{"compound": "Na6CdBr2Cl6", "space_group": "Fm-3m", "method": "HSE", "computed E_g [eV]": 5.57}
{"compound": "HfPd2Cu", "space_group": "No. 59", "method": "r²SCAN", "computed E_g [eV]": 0.00}
{"compound": "LaSiP2F", "space_group": "Pca21", "method": "r²SCAN", "computed E_g [eV]": 0.95}
{"compound": "CoSb(PO4)2", "space_group": "No. 2", "method": "HSE", "computed E_g [eV]": 3.03}
{"compound": "CdCr2Se4 spinel", "experimental value": "optical gap = 1.35 eV (spinel, 190 K, optical absorption edge)", "method": "AM05", "computed E_g [eV]": 0.13}
{"compound": "2H-InAs", "system": "uniaxial strain ∥ [0001]: +1.6%, transverse dimensions constant", "experimental value": "InAs (wurtzite, P63mc): band gap = 0.44 eV (nanostructure, 300 K, polarized photocurrent spectroscopy)", "method": "vdW-DF2", "computed E_g [eV]": 0.00}
{"compound": "LiY(BH4)4", "space_group": "No. 111", "method": "GW (G0W0 from r²SCAN)", "computed E_g [eV]": 9.05}
{"compound": "Rb2SnO2S", "space_group": "No. 63", "method": "HSE", "computed E_g [eV]": 3.44}